DFT results

formula, space group, case, functional, remark, result, experimental value
cubic HfMn2W, Fm-3m, -, r2SCAN meta-GGA, -, Drude plasma frequency 3.25 eV; square root of the mean-square Fermi velocity 4.36 ×10⁵ m/s; λ × ρ0 22.6 ×10⁻¹⁶ Ω m², -
trigonal Ge2LaPaPt2, P-3m1, -, r2SCAN meta-GGA, -, average interband contribution to Im(ε) in the 800–2500 nm range 31, -
monoclinic As4Ca3Rh2, C2/m, -, r2SCAN meta-GGA, -, 44 component of the elastic stiffness tensor in Voigt notation 10.0 GPa; 55 component of the elastic stiffness tensor in Voigt notation 31.7 GPa; 66 component of the elastic stiffness tensor in Voigt notation 37.9 GPa; 15 component of the elastic stiffness tensor in Voigt notation 19.0 GPa; 25 component of the elastic stiffness tensor in Voigt notation 3.2 GPa; 35 component of the elastic stiffness tensor in Voigt notation 2.8 GPa, -
tetragonal BaCuFS, P4/nmm, Pm at the Cu position, r2SCAN with HSE06 band edges, further charges may be stable, number of unpaired non-4f electrons (q = +2) 0.00; number of unpaired non-4f electrons (q = +1) 1; number of unpaired non-4f electrons (q = 0) 0.00; number of unpaired non-4f electrons (q = -2) 0.00, -
tetragonal AuNa2, I4/mcm, -, r2SCAN meta-GGA, -, "ε″ (interband, 3 eV) 1.6; ε″ (interband, 5 eV) 2.0", -
Sr4Cd3Tl, I4/mmm, -, "phonons alone in PBEsol, at 300 K, with spin-orbit coupling", -, "phonon contribution to the electrical resistivity at room temperature, including spin-orbit effects 37.72 micro-ohm cm; electron MFP at room temperature, SOC included 5.9 nm", -
tetragonal Ca2SSe, P4/nmm, free carriers (electrons), r2SCAN + SOC, -, maximum power factor per unit relaxation time (PF/τ) at room temperature 11 ×10¹⁰ W/(m K² s); maximum power factor per unit relaxation time (PF/τ) at 600 K 29 ×10¹⁰ W/(m K² s); maximum power factor per unit relaxation time (PF/τ) at 900 K 53 ×10¹⁰ W/(m K² s), -
triclinic C26H28CoN4O12, P-1, -, r2SCAN+rVV10, -, energy above the convex hull 190 meV/atom; cohesive energy (E_coh) 4.97 eV per atom; crystal density 1.59 g/cc, -
tetragonal FeGeTa4, P4/nbm, -, r2SCAN meta-GGA, -, net magnetization 0.00 Bohr magnetons per atom, -
monoclinic As3BiCd2Si2, C2, -, HSE06 hybrid DFT, -, volume 26.1 Å³/atom, -
monoclinic Ag5Br2F3, C2/m, "(100) face, 10.3-Å-thick slab", HSE06 hybrid DFT, -, surface electron affinity χ 5.05 eV, -
Ra2CuGe2O7, P-421m, -, r2SCAN+U, -, energy above the convex hull 21 meV/atom; crystal density 6.24 g/cc; E_form (SOC) -2.218 eV per atom, -
rock-salt ILi, -, -, r2SCAN+D3, -, second-order elastic constant C33 41.1 GPa; second-order elastic constant C44 16.8 GPa; second-order elastic constant C66 16.8 GPa, C44 = 13.5 GPa (300 K)
rhombohedral Ir2Ni3, R-3m, -, r2SCAN meta-GGA, -, Ni–Ni nearest-neighbor distance 2.47 Å; shortest Ni–Ir bond length 2.59 Å, -
tetragonal Ge2LaPtRu, P4/nmm, -, r2SCAN meta-GGA, -, L* 76; colour parameter a* 1; colour coordinate b* 4; C* 4, -
trigonal CHf2N3Nb2, P-3m1, -, optB86b-vdW, -, volume 11.3 Å³/atom, -
CrV3O8, C2, transition: Curie, HSE06 fit to orders, -, mean-field TC from exchange constants fitted to HSE06 energies of magnetic configurations 131 K; Weiss temperature θ from exchange constants fitted to HSE06 spin-configuration energies 93 K; magnon bandwidth from HSE06 energy mapping 80 meV; HSE06 spin wave stiffness coefficient from exchange constants fitted to spin configurations 67 meV Å², -
orthorhombic Fe4GeP3Sr2, Amm2, -, r2SCAN meta-GGA, -, ΔEf -0.56 eV per atom, -
orthorhombic AlBiSr2Te5, Cmc2_1, -, r2SCAN+rVV10, -, 44 component of the elastic stiffness tensor in Voigt notation 13.9 GPa; 55 component of the elastic stiffness tensor in Voigt notation 32.3 GPa; 66 component of the elastic stiffness tensor in Voigt notation 18.5 GPa, -
RhBi2, P21/c, "(100) surface, ending in Bi over Rh", r2SCAN meta-GGA, -, half the trace of the surface stress tensor (tensile positive) 0.5 N/m, -
cubic O16Pt12Zn, Fm-3, -, r2SCAN meta-GGA, -, calculated energy gap 0.00 eV, -
chalcopyrite MgSiP2, I-42d, -, PET-MAD-S 1.6 (machine-learned potential), -, ΔEf -0.53 eV per atom, -
rhombohedral La3Se4, R-3m, -, r2SCAN+rVV10, -, K0 33 GPa, -
Sr2GaTaO6, C2/m, at 600 K, r2SCAN meta-GGA, -, frequency below which phonons contribute 50% of κL 142 cm^-1; frequency below which phonons contribute 90% of κL 386 cm^-1, -